Values from experiment

Experiments find that Cs (bcc, Im-3m, 2 atoms per cell) has a cell volume of 224.3 Å³.
Experiment gives Tl2SiF6 (Fm-3m, 36 atoms per cell, single crystal, 100 K, single-crystal X-ray diffraction) a cell volume of 608.7 Å³.
Experiments find that PrIn2Pd (I4mm, 80 atoms per cell, X-ray diffraction) has a cell volume of 1808 Å³.
Experiments find that CaTe (Fm-3m, Z = 4, diffraction) has a cell volume of 255.4 Å³.
Experiment gives InSn2Br5 (I4/mcm, Z = 4, crystal structure refinement) a cell volume of 991 Å³.
Experiment gives PdF3 (P321, 12 atoms per cell, diffraction) a cell volume of 156.4 Å³.
Experiment gives Y3Al5O12 (Ia-3d, 160 atoms per cell, diffraction) a cell volume of 1732 Å³.
Experiments find that CeCoGeH (P4/nmm, Z = 2) has a cell volume of 126.2 Å³.
Experiment gives LiTaO3 (paraelectric, R-3c, hexagonal axes, Z = 6, 940 K, neutron diffraction) a cell volume of 324.8 Å³.
Experiments find that KAgO (I4/mmm, Z = 8) has a cell volume of 537.6 Å³.
Experiment gives Cs2TaCl6 (cubic K2PtCl6-type, Fm-3m, Z = 4, 300 K, powder XRD) a cell volume of 1102 Å³.
Experiments find that Na3PS4 (P-421c, Z = 2, 300 K, diffraction) has a cell volume of 343 Å³.